RbLaMo2O8 (rubidium lanthanum molybdenum oxide) (P4/nnc); r²SCAN; highest Γ-point phonon frequency without LO–TO splitting: 937 cm-1; frequency of the most intense Raman mode in the 120–400 cm⁻¹ range: 315 cm-1; scattering efficiency S of the strongest band at Raman shifts from 120 to 400 cm⁻¹: 146.0 10⁻⁹ per cm and steradian; combined scattering efficiency of all Raman peaks from 120 to 400 cm⁻¹ (longitudinal optical phonons omitted): 443.0 10⁻⁹ per cm and steradian; integrated intensity of the strongest Raman peak between 120 and 400 cm⁻¹ relative to the whole spectrum: 15 %
L-FOSb (Pnma); r²SCAN+D4; highest Γ-point phonon frequency without LO–TO splitting: 671 cm-1; Raman shift of the most intense peak: 421 cm-1; absolute Raman efficiency of the dominant line at wavenumbers greater than 50 cm⁻¹: 580.7 10⁻⁹ per cm and steradian; Raman efficiency summed over all non-longitudinal modes above 50 cm⁻¹: 1563.6 10⁻⁹ per cm and steradian; contribution of the strongest Raman mode to the total peak area above 50 cm⁻¹ (without longitudinal optical modes): 37 %
BiIO2Sr (Cmcm); r²SCAN; highest Γ-point phonon frequency without LO–TO splitting: 537 cm-1; frequency of the most intense Raman mode in the 120–400 cm⁻¹ range: 167 cm-1; scattering efficiency S of the strongest band at Raman shifts from 120 to 400 cm⁻¹: 139.2 10⁻⁹ per cm and steradian; combined scattering efficiency of all Raman peaks from 120 to 400 cm⁻¹ (longitudinal optical phonons omitted): 463.2 10⁻⁹ per cm and steradian; integrated intensity of the strongest Raman peak between 120 and 400 cm⁻¹ relative to the whole spectrum: 11 %
LaB6 (lanthanum boride) (Pm-3m); r²SCAN; highest Γ-point phonon frequency without LO–TO splitting: 1256 cm-1; frequency of the lowest-lying optical mode: 191 cm-1; La vibrational wavenumber (in phase with its own images): 108 cm-1 [lab value: highest zone-centre phonon 1234 cm⁻¹ (powder, Raman scattering)]